Computed values

Formula & Space group & Case & Functional & Remark & Result & experiment \\
\hline
monoclinic NiAsF & No. 4 & - & r²SCAN & - & Neel temperature 360 K; mean field temperature 556 K; Curie Weiss temperature -87 K; magnon bandwidth 320 meV; fastest magnon speed 84 km/s & - \\
cubic Pb2Sb2O7 & - & - & r²SCAN & - & field gradient Vzz (Pb) -54.3 ×10²¹ V/m²; field gradient's asymmetry (Pb) 0.00; field gradient Vzz (Sb) -3.89 ×10²¹ V/m²; field gradient's asymmetry (Sb) 0.00; quadrupole coupling size (Sb) 51.0 MHz; highest NQR line (Sb) 15.3 MHz & - \\
Y3Zr2N4 & P-3m1 & (01-14) surface & r²SCAN & - & surface energy 1.3 J/m2 & - \\
rhombohedral BaAu12Al6 intermetallic & No. 166 & - & r²SCAN & - & interband ε2 (0.5 eV) 147; interband ε2 (0.75 eV) 88; interband ε2 (1 eV) 59; interband ε2 (1.25 eV) 34; interband ε2 (1.5 eV) 24; interband ε2 (2 eV) 14 & - \\
trigonal Mg3PtCu2 intermetallic & No. 164 & - & r²SCAN & - & nearest neighbours (Mg–Pt) 2.70 Å; nearest neighbours (Mg–Cu) 2.71 Å & - \\
monoclinic PbSe (lead selenide) & No. 11 & at 1.5 GPa & HISS+SOC & - & volume 31 Å³/atom & PbSe (Fm-3m) at ambient pressure: volume 28.67 Å³/atom (298 K, diffraction) \\
monoclinic Cu5Sn2S7 (copper tin sulfide) & No. 5 & - & r²SCAN & - & colour CIELAB (L*) 57; colour CIELAB (a*) -1; colour CIELAB (b*) 7; colour CIELAB (C*) 7 & - \\
orthorhombic HfB (hafnium boride) & No. 63 & - & r²SCAN & - & interband ε2 (3 eV) 8.7; interband ε2 (5 eV) 10 & - \\
cubic ScRhNiCu intermetallic & No. 216 & - & HSE06 & without LO-TO splitting & top optical phonon 227 cm-1 & - \\
Ni7Pt4 & P-1 & - & r²SCAN & - & log moment slope with log volume 0.85; hydrostatic bulk modulus 213 GPa & - \\
α-Al(110) on top of tetragonal Dy2O2Te(103) & - & - & r2SCAN+rVV10 & - & shortest distance across 1.86 Å; interface dipole 1.11 eV & - \\
tetragonal FeRh2Pt9 intermetallic & No. 123 & - & r²SCAN & - & sizes of spin moments (with spin-orbit coupling, Fe) 3.55 μB; sizes of spin moments (with spin-orbit coupling, Rh) 0.10 μB & - \\
orthorhombic O & No. 63 & at 1.5 GPa & rVV10 & - & lowest optical phonon at the zone centre (negative if imaginary) 125.0 cm⁻¹ & - \\
rhombohedral V6Au intermetallic & No. 148 & - & r²SCAN & - & mean Bader charge (V) 0.23 e; mean Bader charge (Au) -1.38 e & - \\
amorphous HfTeOx (Hf:Te = 70:30) & - & - & r2SCAN+rVV10 & a learned potential made the glass & Cahill-Pohl minimum thermal conductivity at 300 K 0.78 W/(m K); Cahill-Pohl minimum thermal conductivity at high temperature 0.84 W/(m K); longitudinal speed of sound 4.15 km/s; transverse speed of sound 2.25 km/s & - \\
Al2Te2BrI & Cm & - & PET-OMat-S+D3(BJ) (machine-learned potential) & - & lowest optical phonon at the zone centre (negative if imaginary) 33.02 cm⁻¹ & - \\